First-principles data

Within r²SCAN, monoclinic ZnBi6P2O14F2 (C2/c) is found to have a cell volume per atom of 14.8 Å³/atom.

Within r²SCAN+U, tetragonal FeRbCsF6 (I-4m2) is found to have an effective mass of electrons in the (001) plane of 5.2 m_e and a me* along c of 4.0 m_e.

Within r²SCAN, Zr2Ru3Al (P4/mmm) is found to have a mean Bader basin volume V_Bader of Zr of 12.6 Å^3, a mean Bader basin volume V_Bader of Ru of 21.3 Å^3 and a mean Bader basin volume V_Bader of Al of 7.0 Å^3.

amorphous Mo50Si50 was studied in r²SCAN (remark: a learned potential made the glass; this method failed its lab check), where its thermal conductivity at 100 K equals 1.52 W/(m K), its thermal conductivity at 150 K equals 2.16 W/(m K), its thermal conductivity at 200 K equals 2.75 W/(m K), its thermal conductivity at 250 K equals 3.33 W/(m K), its thermal conductivity at 400 K equals 5.05 W/(m K) and its thermal conductivity at 500 K equals 6.20 W/(m K).

Zr2CN (P4/mmm) was studied in r²SCAN, where its nearest-neighbour Zr–C distance equals 2.32 Å and its nearest-neighbour Zr–N distance equals 2.32 Å.

Within HSE, NaLiGe2Cl6 (R3) is found to have a calculated min. direct gap of 4.65 eV and a calculated Eg (with SOC) of 4.57 eV.

orthorhombic C4H4ClN3 (Cmce) was studied in r²SCAN+rVV10 shifted to the HSE06 gap, where its direct absorption onset at α = 1 μm⁻¹ equals 3.52 eV, its calculated onset–gap separation (E_onset − E_gap) equals 0.13 eV, its direct absorption onset at α = 10 μm⁻¹ equals 3.94 eV, its α at 589 nm (direct transitions only) equals 0.00 per μm and its ideal solar conversion efficiency of a 0.5 micron thick PV cell without phonon-assisted absorption equals 1.2 %.

Within HSE, cubic Ni3Si (Pm-3m) (remark: without LO-TO splitting) is found to have an ω_max(Γ) of 333 cm^-1.

monoclinic Mo3As5 (C2/m) was studied in r²SCAN+rVV10, where its calculated density equals 7.67 g/cm³, its E_hull (compound itself excluded from the hull) equals 101 meV per atom, its energy of cohesion equals 4.37 eV per atom and its DOS(EF) equals 0.19 per eV per atom.

Within HSE, tetragonal TlRb2Br5 (I4mm) is found to have a calculated VBM–CBM gap of 2.11 eV.

orthorhombic Pb3SrS4 (Cmmm) was studied in r²SCAN shifted to the HSE06 gap + SOC, where its na(589 nm) equals 3.78, its RI at 589 nm (along b) equals 3.90 and its refractive index nc at 589 nm equals 3.80.

Within r²SCAN+rVV10, hexagonal GeSe is found to have a lattice parameter a of 3.753 Å, a cell parameter along the c axis of 15.55 Å, a calculated density of 5.308 g/cm³ and a mean NN distance of 2.547 Å. As measured, GeSe (P63mc) has a = 3.73 Å (nanostructure, electron diffraction and STEM). As measured, GeSe (orthorhombic, Pnma) has a density of 5.52 g/cm³.